DFT results

Calculations on Sn2Hg2CaSr [P3m1] with HSE12s yield a lowest Γ-point phonon frequency excluding acoustic modes (imaginary reported as negative) of 52.21 cm^-1. Calculations on the ZnIrMg (110) surface [I4mm] (d_slab = 8.9 Å) with r2SCAN yield an electronic density of states near the Fermi level (within about 0.2 eV) of 0.537 states/eV per atom. With HSE06, we obtain for a vacancy on the Cd sublattice in Cd5SeS4 [R3m] (3a site at (0, 0, 0)) (remark: further charges may be stable) a (+2/0) charge transition level above the VBM of 0.37 eV, a (+2/0) charge transition level below the CBM of 1.34 eV, an acceptor ionization energy (0/-1) of 0.75 eV, a (0/-1) charge transition level below the CBM of 0.97 eV, a (-1/-2) charge transition level above the VBM of 1.00 eV and a (-1/-2) charge transition level below the CBM of 0.72 eV. With LAK, we obtain for CsMnBr3 [P63/mmc] an isotropic shear modulus of 6.75 GPa, a polycrystalline elastic modulus E of 18.1 GPa, an isotropic transverse contraction ratio of 0.340, an elastic stiffness constant C11 of 34.0 GPa, an elastic stiffness constant C12 of 13.2 GPa and an elastic stiffness constant C13 of 7.9 GPa. Calculations on Co2MnHf [Fm-3m] with r2SCAN yield a 450 nm reflectance of 52 %, a 550 nm reflectance of 49 %, a 633 nm reflectance of 50 % and a 650 nm reflectance of 50 %. Calculations on NiPt2Au9 [C2/m] (+1.5% biaxial strain in the (001) plane) with EAM (force field) yield a volume per atom of 16.3 Å³/atom. With r2SCAN, we obtain for SrLiN [P4_2/mmc] an absolute value of eQV_zz/h at the strontium nucleus of 52.1 MHz, a highest NQR transition frequency for Sr of 8.68 MHz, an EFG Vzz (N) of -1.65 ×10²¹ V/m², a quadrupole asymmetry parameter for nitrogen of 0.39, an absolute value of eQV_zz/h at the nitrogen nucleus of 0.817 MHz and a highest NQR transition frequency for N of 0.693 MHz. With r2SCAN, we obtain for BiGeF7 [P2_1] a powder d_eff of 0.26 pm/V, a maximum second-order NLO coefficient d for co-polarized fundamental and SH waves of 0.39 pm/V and a Miller's rule coefficient Δ of 0.071 pm/V. Calculations on a-Hf–La–Si–O (18.1 at.% Hf, 8.7 at.% La, 8 at.% Si and 65.2 at.% O) with r2SCAN (remark: a learned potential made the glass) yield a static relative permittivity εr of 16.3. Calculations on Hf4MgN5 [I4/m] with r2SCAN yield an elastic constant C11 of 520 GPa, an elastic constant C12 of 129 GPa, an elastic constant C13 of 115 GPa, an elastic constant C33 of 571 GPa, an elastic constant C44 of 161 GPa and an elastic constant C66 of 180 GPa. With mBEEF, we obtain for L12 TaCo3 [Pm-3m] (+2.4% biaxial strain in the (111) plane, other dimensions held) an electronic density of states near the Fermi level (within about 0.2 eV) of 0.661 states/eV per atom, a Fermi-surface average of vF of 2.936 10⁵ m/s, a strain energy of 24.11 meV per atom and a mean in-plane stress σ∥ (positive = tensile) of 13.97 GPa. With HSE06, we obtain for the calcite-type aluminium orthoborate (01-18) surface [R-3c] (terminated by O over AlBO, from the bulk band edges) a surface electron affinity χ of 0.91 eV. Calculations on antimonselite (diantimony triselenide) (under biaxial strain of -3% in the (010) plane, other dimensions fixed) with rVV10 (remark: without LO-TO splitting) yield a maximum zone-center phonon frequency (no LO-TO splitting) of 204 cm^-1. Experiment gives unstrained Sb2Se3 (orthorhombic Pbnm, Pnma) a highest zone-centre phonon of 213.3 cm⁻¹ (single crystal, Raman spectroscopy). Calculations on TiSc3N4 [Cmmm] with PBEsol yield a net magnetic moment μ of 0.00 μ_B/atom. With vdW-DF, we obtain for Cu4Ni5Ge2Sb [P3m1] (remark: doubtful: it includes the strain energy of another functional's geometry) a formation energy of 0.10 eV/atom. With r2SCAN+rVV10 with HSE06 band edges, we obtain for an I4/mmm NbGa3 (101)/F-43m AlSb (110) stack (remark: this method failed a lab check: a barrier's change between two metals on one substrate) an electron barrier height of 1.00 eV and a hole barrier height of 0.55 eV.